When the (10-10) Y₃Mg₃RhCuZn surface (space group P-6) (terminated by half a plane of Mg, with Zn beneath) is calculated with r2SCAN meta-GGA, the E_vac − EF is 3.64 eV.
We ran HSE06 hybrid DFT on Ir4In3Sn3 (space group P2/m) and found that its theoretical band gap is 0.00 eV.
We ran r2SCAN meta-GGA on Ba2CrPaS6 (space group P21/c) and found that its electron m* (∥ b) is 5.1 m_0, its mn* at 9° to the bc-plane normal is 15 m_0 and its effective mass mn* for electrons 9° away from the c axis is 17 m_0.
When Mg3TeO6 (space group R3) is calculated with DD-RSH-CAM with spin-orbit coupling, the theoretical band gap is 7.02 eV.
We ran r2SCAN+rVV10 on RbBC₈ (space group P-62m) and found that its shear modulus of elasticity is 64 GPa and its Young's modulus is 155 GPa.
When a F-43m ZnSe(110)/F-43m ZnS(110) heterostructure is calculated with r2SCAN+rVV10, the VBM of ZnSe relative to ZnS is 0.60 eV.
We ran r2SCAN and r2SCAN+rVV10 on wurtzite AlSb and found that its no is 3.139 and its refractive index for polarisation parallel to the c-axis is 3.208. Measurements on AlSb (cubic, F-43m) find a refractive index of 3.2 (at 5000 nm). Measurements on AlSb (zincblende, F-43m) find a refractive index of 3.4 (at 785 nm).
When Mg₂RhGa₈ (space group P4/mmm) is calculated with r2SCAN meta-GGA, the bulk modulus is 71 GPa.
We ran r2SCAN meta-GGA on CaNiGa₂ (space group Cmcm) and found that its D(EF) is 0.45 per eV per atom.
We ran PBE0 on Si on Hf's site next to a vacancy of Zr in HfZrO4 (space group Pc) (an ordered alloy) (remark: Si_Hf–v_Zr(-4) may not be converged; Si_Hf–v_Zr can rearrange into a lower defect; v_Zr can rearrange into a lower defect) and found that its association energy (isolated defects minus complex) for (Si_Hf-V_Zr)⁴⁻ formed from Si_Hf⁰ + V_Zr⁴⁻ is 1.78 eV.
When Ti4V2Si3C3 (space group C2/c) is calculated with r2SCAN meta-GGA, the Ti 3d partial density of states at the Fermi level per eV per Ti atom is 0.60, the V 3d partial density of states at the Fermi level per eV per V atom is 0.93, the Si 3p partial density of states at the Fermi level per eV per Si atom is 0.15 and the C 2p partial density of states at the Fermi level per eV per C atom is 0.052.
When TiPt₆Zn₅ (space group C2/m) is calculated with r2SCAN meta-GGA, the volume-normalised absorption cross-section of a small spherical particle in water over 400–700 nm is 13 μm²/μm³ and the volume-normalised absorption cross-section of a small spherical particle in water over 700–1350 nm is 4.7 μm²/μm³.
When Sc₂TaNbO₈ (space group Pnc2) (+1.2% biaxial strain in the (001) plane) is calculated with HSE06 hybrid DFT, the theoretical band gap is 4.43 eV.
When B1 InN is calculated with HSE06 hybrid DFT, the theoretical band gap is 0.96 eV. Measurements on InN (wurtzite, P63mc) find a band gap of 0.7 eV (298 K, approximate).
We ran r2SCAN meta-GGA on BaSbF₅ (space group Pbcm) and found that its Fröhlich coupling constant α for electrons is 4.26, its binding energy of the electron polaron is 196 meV, its effective mass of the electron polaron is 2.1 m_0, its Fröhlich polaron coupling constant for holes is 8.11 and its average longitudinal optical (LO) phonon energy is 43 meV.
When Ba₄CuSb₃O₁₂ (space group Im-3m) is calculated with r2SCAN meta-GGA, the interband imaginary permittivity ε″ at 3 eV is 1.7 and the interband imaginary permittivity ε″ at 5 eV is 1.2.
When beta-TeO₃ is calculated with mBJ, the theoretical maximum gap around the Fermi energy is 2.629 eV and the theoretical highest occupied to lowest unoccupied eigenvalue gap is 2.629 eV. In the lab, it shows a band gap of 3.25 eV (VF3-type rhombohedral (phase I, beta-TeO3), powder).
We ran HSE06 hybrid DFT on nitrogen substituting for oxygen neighboring nitrogen substituting for oxygen in cubic Y₂O₃ (space group Ia-3) (remark: N_O–N_O(+4) may not be converged; the host may rearrange around N_O–N_O(+4)) and found that its ε(3+/4+) − Ev is 0.78 eV and its Ec − ε(3+/4+) is 4.88 eV.
When La₂Pd₂Al (space group P4/mbm) is calculated with r2SCAN meta-GGA, the optical reflectivity R at 450 nm is 47 %, the optical reflectivity R at 550 nm is 50 %, the optical reflectivity R at 633 nm is 57 % and the optical reflectivity R at 650 nm is 57 %.
We ran PET-OMat-S (machine-learned potential) on RbSbTe₂ (space group R3m) and found that its Voigt–Reuss–Hill shear modulus is 12.09 GPa, its Hill-averaged Young's modulus is 31.13 GPa, its stiffness matrix element C11 is 39.52 GPa, its stiffness matrix element C12 is 15.89 GPa, its stiffness matrix element C13 is 17.34 GPa and its stiffness matrix element C33 is 39.89 GPa.
We ran r2SCAN meta-GGA on MnFe₆Si (space group Cmmm) and found that its bulk modulus is 163 GPa.
When NiPtSi2 (space group P21/m) (at 600 K) is calculated with r2SCAN meta-GGA, the phonon frequency below which 50% of the heat is carried is 56 cm^-1 and the phonon frequency below which 90% of the heat is carried is 124 cm^-1.
We ran r2SCAN meta-GGA on crystalline Nb3TiN4 on amorphous Al2O3 with 7 O/nm² between them (remark: a learned potential made the glass) and found that its work function of the separated electrode is 6.279 eV.
When the (010) Hg₂ZnTe₃ surface (space group Cc) (HgZnTe-terminated, with Te beneath, from the bulk band edges) is calculated with r2SCAN+rVV10, the E_vac − E_VBM is 5.15 eV.